Computed values

Q: What does DFT (LDA) give for B4 zinc oxide?
A: The G_Hill is 40.30 GPa, the Young's modulus E in the Hill approximation is 111.4 GPa, the c11 is 214.3 GPa, the c12 is 135.9 GPa and the c13 is 122.3 GPa.
In the lab, it shows a shear modulus of 44.2 GPa, a Young's modulus of 125 GPa (polycrystal, 298 K), a C11 of 207 GPa (300 K), a C12 of 121.1 GPa (single crystal) and a C13 of 105.1 GPa (single crystal, 300 K).

Task: estimate the DFT-HSE06 result for chromium carbodiimide (R-3c, #167).
Answer: calculated direct band gap 3.07 eV

Q: What does DFT-PBEsol give for TiRhIrAl intermetallic (P4mm, #99) (same cell size and shape as TiRhCoAl)?
A: The electronic DOS in a window of about ±0.2 eV centered on the Fermi energy is 0.785 states/eV per atom, the average electron speed at the Fermi level is 3.074 10⁵ m/s, the Drude plasma energy ħω_p averaged over directions is 4.374 eV, the bare in-plane plasma frequency ω_p,ab is 5.074 eV, the free-carrier plasma energy in the c direction is 2.429 eV and the direction-averaged ρλ is 10.19 10⁻¹⁶ Ω m².

Task: estimate the rigid-ion Morse (force field) result for cuprite cuprous oxide.
Answer: V/N 13.0 Å³ per atom
Experiment gives it a volume of 12.96 Å³/atom (diffraction).

Task: estimate the VASP (PBEsol) result for a crystal of GaAs grown at anion share 0.5 and a temperature of 850 °C, with beryllium doping of 10^18.5 per cm³.
Answer: log₁₀(p/cm⁻³) 18.50 and supersaturation (μ − μ_sat) -1.01 eV

Q: What does DFT-PBE give for C15 YIr2 (Fd-3m, #227)?
A: The electronic DOS in a window of about ±0.2 eV centered on the Fermi energy is 0.605 states/eV per atom.

Q: What does r²SCAN+rVV10 give for Rb2NaAsBr6 (Fm-3m)?
A: The crystallographic density D_x is 3.85 g/cm³, the energy relative to the most stable decomposition products is 42 meV per atom and the cohesive energy per atom is 2.82 eV per atom.

Task: estimate the DFT-r2SCAN result for Li2CuTaO4 (lithium copper tantalum oxide) (C2/m, #12).
Answer: crystallographic density D_x 6.44 g/cm³, energy relative to the most stable decomposition products 32 meV per atom and cohesive energy per atom 5.62 eV per atom

Task: estimate the r²SCAN+U with independent particles and HSE06's gap, at long wavelengths result for Ba8Mn13Pd3O40 (barium manganese palladium oxide) (P2/m, #10) (gap: HSE06, wavelength: 589, thickness: 500).
Answer: n(0) (IPA) 2.29 and zero-frequency birefringence at the independent-particle level 0.201

Q: What does r²SCAN+rVV10 give for magnesium indium telluride (I-4, #82)?
A: The net magnetization is 0.00 μB/atom.

Task: estimate the Boltzmann equation in PET-MAD, on a structure that the potential relaxed and DFT didn't result for beryllium hydride (P3_121, #152) (temperature: 300).
Answer: relative coherence contribution to the lattice thermal conductivity at 300 K (BTE, machine-learned potential) 7 %, Γ_4ph/Γ_total of heat-carrying modes (300 K, BTE, ML potential) 23 %, Λ_50 at 300 K (phonon BTE, MLIP) 23.2 nm, lattice thermal conductivity κ_a at 300 K (Boltzmann transport, ML potential) 6.70 W/(m K), b-axis lattice thermal conductivity at 300 K (machine-learned interatomic potential, phonon BTE) 6.70 W/(m K) and c-axis lattice thermal conductivity at 300 K from the Boltzmann transport equation with a machine-learned potential 12.42 W/(m K)

Task: estimate the r²SCAN+rVV10 result for the (0001) surface of BaThAu4 intermetallic (P6/mmm, #191).
Answer: surface energy per unit area 0.94 J m-2

Q: What does SevenNet-0 (machine-learned potential) give for WCo2Al (P4/mmm)?
A: The ΔH_f is -0.21 eV per atom.

Task: estimate the optB88-vdW result for a two-dimensional crystal of berndtite (tin disulfide) (P-3m1, #164) (thickness 1 layer).
Answer: cleavage energy E_cl 0.38 J m-2

Q: What does r²SCAN+rVV10 give for Y2Ni2I (R-3m)?
A: The crystallographic density D_x is 6.10 g/cm³, the energy relative to the most stable decomposition products is 17 meV per atom, the cohesive energy per atom is 4.70 eV per atom and the DOS at E_F is 0.76 per eV per atom.

Q: What does DFT-PBE give for Sr2Ac6O11 (R-3m) (compare: mixture)?
A: The PBE band gap is 3.29 eV.